Within rev-vdW-DF2, K$_6$Zn$_3$O in #12 is found to have a density of states within about 0.2 eV of the Fermi energy of 0.439 states/eV per atom.
GaSb in Fm-3m was studied in LDA (VWN), where its density of states within about 0.2 eV of the Fermi energy equals 0.572 states/eV per atom and its mean Fermi speed equals 11.48 10⁵ m/s.
Nb$_2$VAu$_2$ in #139 was studied in HSE, where its density of states within about 0.2 eV of the Fermi energy equals 0.589 states/eV per atom.
Within WC, NbVPt8 in Cmmm, No. 65 (on the lattice of NbVAu8) is found to have a density of states within about 0.2 eV of the Fermi energy of 1.320 states/eV per atom.
Sc$_3$In$_2$Al in #123 was studied in r2SCAN+SOC, where its density of states within about 0.2 eV of the Fermi energy equals 0.763 states/eV per atom.
InHgBi$_2$Sb$_2$ in #6 was studied in r2SCAN+SOC, where its density of states within about 0.2 eV of the Fermi energy equals 0.515 states/eV per atom.
Ir$_3$Si$_2$ in #164 (+2% biaxial strain in the (0001) plane, other dimensions held) was studied in LDA (VWN), where its density of states within about 0.2 eV of the Fermi energy equals 0.220 states/eV per atom.
YPb$_2$ in #63 (-1.5% biaxial strain in the (100) plane) was studied in HSEsol+SOC, where its density of states within about 0.2 eV of the Fermi energy equals 0.490 states/eV per atom, its total energy per atom referenced to zero strain equals 3.141 meV atom⁻¹ and its mean biaxial stress (tension positive) equals -1.313 GPa.
The (010) surface of SrCuMnTe3 in P21/m (8.3 Å film) was studied in optPBE-vdW, where its density of states within about 0.2 eV of the Fermi energy equals 0.322 states/eV per atom, its electron spin polarization in an energy window around E$_F$ equals 99.00 % and its largest on-site spin moment equals 3.826 Bohr magnetons.
Within TPSS, Y$_2$Hg$_2$In in #127 (-4.5% biaxial strain in the (100) plane) is found to have a density of states within about 0.2 eV of the Fermi energy of 0.700 states/eV per atom.
Within r2SCAN+SOC, HfWNb2C4 in Pmmm is found to have a density of states within about 0.2 eV of the Fermi energy of 0.318 states/eV per atom.
A (100) surface slab of ScRhPtIn (about 11 Å thick, with Sn for the outermost In) was studied in r²SCAN (remark: doubtful), where its density of states within about 0.2 eV of the Fermi energy equals 0.433 states/eV per atom.
Within LDA+U, V6O in P-31m is found to have a density of states within about 0.2 eV of the Fermi energy of 1.351 states/eV per atom.
The (0001) surface of CrIr3 in P63/mmc (6.4 Å film) was studied in GGA-PBEsol, where its density of states within about 0.2 eV of the Fermi energy equals 0.890 states/eV per atom, its electron spin polarization in an energy window around E$_F$ equals 12.83 % and its largest on-site spin moment equals 0.439 Bohr magnetons.
a (10-10)-oriented BaMn$_3$As$_3$ surface in #176 (15.0 Å film) was studied in EV93, where its density of states within about 0.2 eV of the Fermi energy equals 0.889 states/eV per atom, its electron spin polarization in an energy window around E$_F$ equals 54.89 % and its largest on-site spin moment equals 0.684 Bohr magnetons.
Within SOGGA, Fe$_2$Pd$_2$Ni$_3$ in #12 (+0.8% biaxial strain in the (001) plane) is found to have a density of states within about 0.2 eV of the Fermi energy of 0.981 states/eV per atom, an electron spin polarization in an energy window around E$_F$ of -70.70 % and a largest on-site spin moment of 2.849 Bohr magnetons.
Within r²SCAN, CuInSe$_2$ in #166 (+3% biaxial strain in the (0001) plane, other dimensions held) is found to have a density of states within about 0.2 eV of the Fermi energy of 0.477 states/eV per atom, a mean Fermi speed of 4.012 10⁵ m/s, a total energy per atom referenced to zero strain of 18.93 meV atom⁻¹ and a mean biaxial stress (tension positive) of 4.644 GPa.
Within GGA-PBEsol, Ta$_2$CrFe in #123 is found to have a density of states within about 0.2 eV of the Fermi energy of 0.691 states/eV per atom, a mean Fermi speed of 2.576 10⁵ m/s, an electron spin polarization in an energy window around E$_F$ of 18.30 %, a Hill shear modulus of 86.76 GPa, a Hill Young's modulus E$_H$ of 232.7 GPa and an elastic stiffness coefficient c$_{11}$ of 410.6 GPa.
Within GGA-PBEsol, SrLaPt$_2$Sb$_2$ in #164 is found to have a density of states within about 0.2 eV of the Fermi energy of 0.492 states/eV per atom, a Hill shear modulus of 27.81 GPa, a Hill Young's modulus E$_H$ of 74.56 GPa, an elastic stiffness coefficient c$_{11}$ of 154.1 GPa, an elastic stiffness coefficient c$_{12}$ of 107.8 GPa and an elastic stiffness coefficient c$_{13}$ of 47.04 GPa.
Within DFT-LDA, Cu3Au-type Mn$_3$Ge (+1.2% uniaxial strain along [001]) is found to have a density of states within about 0.2 eV of the Fermi energy of 1.443 states/eV per atom, a mean Fermi speed of 1.357 10⁵ m/s, an electron spin polarization in an energy window around E$_F$ of -33.99 % and a largest on-site spin moment of 2.294 Bohr magnetons. Experiment gives unstrained Mn3Ge (Pm-3m) an ordered moment of 0.87 μB (powder, for Mn, saturation magnetisation per Mn).
Within AM05, BaYAu$_2$ in #123 (on the lattice of BaCaAu2) (remark: doubtful) is found to have a density of states within about 0.2 eV of the Fermi energy of 0.727 states/eV per atom and a mean Fermi speed of 4.933 10⁵ m/s.
Within r2SCAN+SOC, PtAg in #164 is found to have a density of states within about 0.2 eV of the Fermi energy of 0.547 states/eV per atom and a mean Fermi speed of 6.026 10⁵ m/s.
Within HSE, ZrTiPbO$_2$ in #63 (remark: doubtful: the cell isn't fully relaxed) is found to have a density of states within about 0.2 eV of the Fermi energy of 0.196 states/eV per atom, an electron spin polarization in an energy window around E$_F$ of 38.36 % and a largest on-site spin moment of 0.896 Bohr magnetons.
Within HSE03, PdNiAuIn in #47 (-3% biaxial strain in the (001) plane) is found to have a density of states within about 0.2 eV of the Fermi energy of 0.204 states/eV per atom, a total energy per atom referenced to zero strain of 20.37 meV atom⁻¹ and a mean biaxial stress (tension positive) of -7.627 GPa.